Calculated properties

| formula | symmetry | case | functional | remark | result | experimental value |
|---|---|---|---|---|---|---|
| AgCu5Sn2 | Pmm2 | - | r2SCAN | - | lattice constant a 4.329 Å; b 5.790 Å; unit cell dimension c 4.760 Å | - |
| In4P3As | R3m | - | LDA | - | formation energy from the elements -0.21 eV/atom | - |
| barium palladium oxide Ba3PdO | R-3c | (10-17) face | r²SCAN+rVV10 | perhaps lowered by a distortion | surface energy γ 0.57 J/m^2 | - |
| aluminum indium gallium oxide AlInGa2O6 | R3 | - | r2SCAN | - | lattice constant a 5.063 Å; unit cell dimension c 13.63 Å | - |
| LiPt2Cu intermetallic | R-3m | - | r²SCAN, harmonic | - | min ω_opt(Γ) (r2SCAN, < 0 if imaginary) 43 1/cm; highest q = 0 phonon frequency from the analytic part of the r2SCAN dynamical matrix 439 1/cm; r2SCAN frequency of the softest cell-doubling mode (imaginary shown as negative) 23 1/cm; r2SCAN most negative phonon frequency (0 if no imaginary modes) 0 1/cm; highest frequency in the r²SCAN phonon dispersion 454 1/cm; average phonon frequency (r2SCAN) 187 1/cm | - |
| Sc3Pt4In intermetallic | R-3m | - | r2SCAN | - | incompressibility 146 GPa | - |
| beryllium phosphorus nitride | I-4 | - | HSE06 | - | cell volume per atom 9.1 Å³ per atom | - |
| rubidium sodium bromide RbNaBr2 | Fd-3m | - | r²SCAN+rVV10 | - | static dielectric constant 5.3 | - |
| PdPtGe2Se2 | P21 | - | r²SCAN with spin-orbit coupling | - | spin splitting at the top of the valence band with the r2SCAN meta-GGA 53 meV; CBM spin splitting (r2SCAN) 77 meV; valley splitting at the valence band maximum (r2SCAN) 0.000 meV | - |
| cristobalite-type boron phosphate | - | +1.5% biaxial strain in the (100) plane | optB88-vdW | - | total energy per atom referenced to zero strain 2.998 meV atom⁻¹; mean in-plane stress (negative in compression) 3.023 GPa | - |
| KMoON | P63mc | - | r²SCAN+rVV10 | - | cell volume per atom 12.0 Å³ per atom | - |
| La3Co2Sn7 | Cmmm | - | PBE | - | formation energy from the elements -0.56 eV/atom | - |
| CsSr3GeCl3 | Pm-3m | - | HSEsol | - | net spin moment 0.00 Bohr magnetons per atom | - |
| lanthanum zinc oxide La2ZnO4 | I4/mmm | - | HSE06 | - | formation energy from the elements -2.87 eV/atom | - |
| 3R-calcium disilicide | - | - | r2SCAN | doubtful | resistivity ρ at 300 K 42.7 μΩ·cm | resistivity = 33.2 μΩ cm (3-layer polytype, polycrystal, 273 K) |
| Sc3Ru2Ag3Zn4 | P4/mmm | - | r2SCAN | - | shear modulus μ 46 GPa; Young's modulus E 122 GPa | - |